Within DFT (r2SCAN), TiFeRhGa intermetallic (F-43m, #216) is found to have a S$_{vib}$(50 K) of 4.0 J/(mol K), a S$_{vib}$(100 K) of 24.8 J/(mol K), a S$_{vib}$(200 K) of 71.6 J/(mol K), a S$_{vib}$(298 K) of 106.4 J/(mol K), a S$_{vib}$(600 K) of 172.8 J/(mol K) and a S$_{vib}$(1000 K) of 223.2 J/(mol K).
La5Ni5Zn2 (C2/m) was studied in DFT (r2SCAN), where its energy above the hull (EAH) equals 51 meV/atom, its E$_{coh}$ equals 4.08 eV atom⁻¹, its total DOS at the Fermi energy equals 0.56 per eV per atom, its unrenormalized Sommerfeld coefficient γ$_0$ equals 15.7 mJ/(mol K²) and its theoretical density equals 7.12 g/cm3.
the manganese tin germanide Mn$_3$SnGe$_2$ (P6/mmm, #191) was studied in DFT (r2SCAN), where its energy above the hull (EAH) equals 82 meV/atom, its E$_{coh}$ equals 3.52 eV atom⁻¹, its total DOS at the Fermi energy equals 0.44 per eV per atom, its unrenormalized Sommerfeld coefficient γ$_0$ equals 6.18 mJ/(mol K²), its theoretical density equals 6.94 g/cm3 and its ΔH$_f$ (incl. SOC) equals -0.072 eV atom⁻¹.
Within DFT (r2SCAN), ZrGe$_2$O$_6$ (P-31m, #162) is found to have a S$_{vib}$(50 K) of 4.5 J/(mol K), a S$_{vib}$(100 K) of 23.4 J/(mol K), a S$_{vib}$(200 K) of 79.2 J/(mol K), a S$_{vib}$(298 K) of 135.0 J/(mol K), a S$_{vib}$(600 K) of 264.6 J/(mol K) and a S$_{vib}$(1000 K) of 372.6 J/(mol K).
the barium manganese sulfide Ba$_2$Mn$_2$S$_5$ (P4/mmm, #123) was studied in DFT (r2SCAN), where its energy above the hull (EAH) equals 93 meV/atom, its E$_{coh}$ equals 4.35 eV atom⁻¹, its total DOS at the Fermi energy equals 0.31 per eV per atom, its unrenormalized Sommerfeld coefficient γ$_0$ equals 6.66 mJ/(mol K²) and its theoretical density equals 4.17 g/cm3.
Mg2HfIn4 (Cmmm) was studied in DFT (r2SCAN), where its energy above the hull (EAH) equals 53 meV/atom, its E$_{coh}$ equals 2.91 eV atom⁻¹, its total DOS at the Fermi energy equals 0.36 per eV per atom, its unrenormalized Sommerfeld coefficient γ$_0$ equals 5.95 mJ/(mol K²), its theoretical density equals 6.78 g/cm3 and its ΔH$_f$ (incl. SOC) equals -0.143 eV atom⁻¹.
Within DFT (r2SCAN), FeCo$_2$ intermetallic (P4/mmm, #123) is found to have an energy above the hull (EAH) of 11 meV/atom, an E$_{coh}$ of 4.84 eV atom⁻¹, a total DOS at the Fermi energy of 0.72 per eV per atom, an unrenormalized Sommerfeld coefficient γ$_0$ of 5.07 mJ/(mol K²) and a theoretical density of 8.54 g/cm3.
Within DFT (r2SCAN), Ca$_6$PN$_2$ (C2/m, #12) is found to have an energy above the hull (EAH) of 92 meV/atom, an E$_{coh}$ of 3.73 eV atom⁻¹, a total DOS at the Fermi energy of 0.04 per eV per atom, an unrenormalized Sommerfeld coefficient γ$_0$ of 0.81 mJ/(mol K²) and a theoretical density of 2.26 g/cm3.
In experiments on BAs (F-43m), the volume is 13.63 Å³/atom (diffraction), the density is 5.22 g/cm³ (zincblende, 300 K), the bulk modulus is 148 GPa (cubic) and the heat capacity is 34 J/(mol K) (zincblende, 300 K). c-BAs was studied in DFT (r2SCAN), where its 300 K volume equals 13.82 Å^3/atom, its mass density at room temperature equals 5.15 g/cm3, its static bulk modulus equals 141 GPa, its K(T = 0 K) equals 137 GPa, its K(T = 300 K) equals 137 GPa and its isobaric heat capacity at room temperature equals 34.4 J/(mol K).
In the lab, NbC (Fm-3m) shows a Sommerfeld coefficient of 2.6 mJ/(mol K²) (low-temperature specific heat). NbC (P-6m2) was studied in PBEsol+DMFT, where its electronic specific-heat coefficient γ equals 4.304 mJ/(mol K²).
Within PBEsol+DMFT, the (100) surface of titanium vanadium arsenide TiVAs (P4/nmm, #129) (t$_{film}$ = 8.9 Å) is found to have an electronic specific-heat coefficient γ of 7.977 mJ/(mol K²).
Within r²SCAN, quasi-harmonic to first order, at constant pressure, with the electrons' part, if any, TaNbC2 (R-3m) is found to have a C$_p$(300 K) from r2SCAN of 76.4 J/(mol K).
Within DFT (r2SCAN), CoNi$_7$Pt$_4$ intermetallic (P-1, #2) is found to have an energy above the hull (EAH) of 22 meV/atom, an E$_{coh}$ of 5.09 eV atom⁻¹, a total DOS at the Fermi energy of 0.90 per eV per atom, an unrenormalized Sommerfeld coefficient γ$_0$ of 25.3 mJ/(mol K²), a theoretical density of 14.01 g/cm3 and a ΔH$_f$ (incl. SOC) of -0.083 eV atom⁻¹.
Within DFT (r2SCAN), BaSr$_3$Ag$_4$ intermetallic (Im-3m, #229) is found to have an energy above the hull (EAH) of 60 meV/atom, an E$_{coh}$ of 2.59 eV atom⁻¹, a total DOS at the Fermi energy of 0.78 per eV per atom, an unrenormalized Sommerfeld coefficient γ$_0$ of 14.72 mJ/(mol K²) and a theoretical density of 5.64 g/cm3.
Within DFT (r2SCAN), W$_5$Ir$_6$Pt intermetallic (Immm, #71) is found to have an energy above the hull (EAH) of 67 meV/atom, an E$_{coh}$ of 7.62 eV atom⁻¹, a total DOS at the Fermi energy of 0.48 per eV per atom, an unrenormalized Sommerfeld coefficient γ$_0$ of 13.6 mJ/(mol K²), a theoretical density of 21.13 g/cm3 and a ΔH$_f$ (incl. SOC) of -0.255 eV atom⁻¹.
H2S (Pbcm) was studied in r²SCAN+rVV10, where its C$_v$(50 K) equals 15.0 J/(mol K), its C$_v$(100 K) equals 26.4 J/(mol K), its C$_v$(200 K) equals 39.0 J/(mol K), its C$_v$(298 K) equals 45.0 J/(mol K), its C$_v$(600 K) equals 54.0 J/(mol K) and its C$_v$(1000 K) equals 61.8 J/(mol K).
Within DFT (r2SCAN), YPt2Ge3 (C2/m) is found to have an energy above the hull (EAH) of 79 meV/atom, an E$_{coh}$ of 5.23 eV atom⁻¹, a total DOS at the Fermi energy of 0.26 per eV per atom, an unrenormalized Sommerfeld coefficient γ$_0$ of 3.60 mJ/(mol K²), a theoretical density of 10.56 g/cm3 and a ΔH$_f$ (incl. SOC) of -0.701 eV atom⁻¹.
Within DFT (r2SCAN), La$_6$In$_5$Bi intermetallic (Immm, #71) is found to have an energy above the hull (EAH) of 81 meV/atom, an E$_{coh}$ of 3.84 eV atom⁻¹, a total DOS at the Fermi energy of 0.71 per eV per atom, an unrenormalized Sommerfeld coefficient γ$_0$ of 20.2 mJ/(mol K²), a theoretical density of 7.22 g/cm3 and a ΔH$_f$ (incl. SOC) of -0.688 eV atom⁻¹.
CsCl-type ScIr was studied in PET-OMAD-S (machine-learned potential), where its coefficient of linear expansion at room temperature averaged over the three principal axes equals 8.526 10⁻⁶/K, its thermodynamic Grüneisen parameter γ$_{th}$ at room temperature equals 1.767, its heat capacity at constant pressure (300 K) equals 47.08 J/(mol K) and its entropy at 298.15 K equals 63.72 J/(mol K).
Within PBEsol+DMFT, Co$_4$Ga intermetallic (I4/m, #87) (-2.4% isotropic strain within the (001) plane) is found to have an electronic specific-heat coefficient γ of 51.05 mJ/(mol K²).
Within PBEsol+DMFT, TaRu5Si4 (P4/mmm) (-1.5% biaxial strain in the (110) plane) is found to have an electronic specific-heat coefficient γ of 8.53 mJ/(mol K²).
Within DFT (r2SCAN), Cu$_3$Au$_3$Ga intermetallic (P6$_3$/m, #176) is found to have an energy above the hull (EAH) of 31 meV/atom, an E$_{coh}$ of 3.61 eV atom⁻¹, a total DOS at the Fermi energy of 0.26 per eV per atom, an unrenormalized Sommerfeld coefficient γ$_0$ of 4.27 mJ/(mol K²), a theoretical density of 13.72 g/cm3 and a ΔH$_f$ (incl. SOC) of -0.076 eV atom⁻¹.
Within PBEsol, quasi-harmonic to first order, at constant pressure, with the electrons' part, if any, Cu$_2$SiS$_3$ (P2$_1$/c, #14) is found to have an isobaric heat capacity C$_p$ at room temperature (PBEsol) of 132.0 J/(mol K).
Ag3Au7Zn2 (P2/m) was studied in DFT (r2SCAN), where its energy above the hull (EAH) equals 71 meV/atom, its E$_{coh}$ equals 3.02 eV atom⁻¹, its total DOS at the Fermi energy equals 0.27 per eV per atom, its unrenormalized Sommerfeld coefficient γ$_0$ equals 7.7 mJ/(mol K²), its theoretical density equals 14.38 g/cm3 and its ΔH$_f$ (incl. SOC) equals -0.058 eV atom⁻¹.
Within DFT (PBEsol), KZnSb (P4/nmm) is found to have an entropy at 298.15 K of 130.56 J/(mol K).
Within DFT (r2SCAN), Eu$_2$Mg$_{17}$ intermetallic (P6$_3$/mmc, #194) is found to have an energy above the hull (EAH) of 0.0 meV/atom, an E$_{coh}$ of 1.82 eV atom⁻¹, a total DOS at the Fermi energy of 0.46 per eV per atom, an unrenormalized Sommerfeld coefficient γ$_0$ of 20.7 mJ/(mol K²) and a theoretical density of 2.49 g/cm3.
Within r²SCAN+rVV10, the indium bismuth selenide In$_2$BiSe (I4$_1$/amd, #141) is found to have an energy above the hull (EAH) of 44 meV/atom, an E$_{coh}$ of 2.94 eV atom⁻¹, a total DOS at the Fermi energy of 0.28 per eV per atom, an unrenormalized Sommerfeld coefficient γ$_0$ of 2.64 mJ/(mol K²), a theoretical density of 7.85 g/cm3 and a ΔH$_f$ (incl. SOC) of -0.301 eV atom⁻¹.
Within DFT (r2SCAN), SrMgAl$_2$Sn intermetallic (Imm2, #44) is found to have an energy above the hull (EAH) of 84 meV/atom, an E$_{coh}$ of 3.11 eV atom⁻¹, a total DOS at the Fermi energy of 0.29 per eV per atom, an unrenormalized Sommerfeld coefficient γ$_0$ of 3.40 mJ/(mol K²), a theoretical density of 3.77 g/cm3 and a ΔH$_f$ (incl. SOC) of -0.317 eV atom⁻¹.
ZrTi$_2$Ga$_4$ intermetallic (I4/mmm, #139) was studied in DFT (r2SCAN), where its energy above the hull (EAH) equals 0.0 meV/atom, its E$_{coh}$ equals 4.36 eV atom⁻¹, its total DOS at the Fermi energy equals 0.62 per eV per atom, its unrenormalized Sommerfeld coefficient γ$_0$ equals 10.15 mJ/(mol K²) and its theoretical density equals 6.68 g/cm3.
Y$_2$Ir$_4$ZnSn$_3$ intermetallic (P-4m2, #115) was studied in DFT (r2SCAN), where its energy above the hull (EAH) equals 106 meV/atom, its E$_{coh}$ equals 5.36 eV atom⁻¹, its total DOS at the Fermi energy equals 0.54 per eV per atom, its unrenormalized Sommerfeld coefficient γ$_0$ equals 12.8 mJ/(mol K²), its theoretical density equals 11.25 g/cm3 and its ΔH$_f$ (incl. SOC) equals -0.540 eV atom⁻¹.
MgHfCuZn intermetallic (F-43m, #216) was studied in DFT (r2SCAN), where its energy above the hull (EAH) equals 29 meV/atom, its E$_{coh}$ equals 3.52 eV atom⁻¹, its total DOS at the Fermi energy equals 0.37 per eV per atom, its unrenormalized Sommerfeld coefficient γ$_0$ equals 3.52 mJ/(mol K²), its theoretical density equals 8.45 g/cm3 and its ΔH$_f$ (incl. SOC) equals -0.162 eV atom⁻¹.
Ni5GeAs (P4/mmm) was studied in PBEsol+DMFT, where its electronic specific-heat coefficient γ equals 13.811 mJ/(mol K²).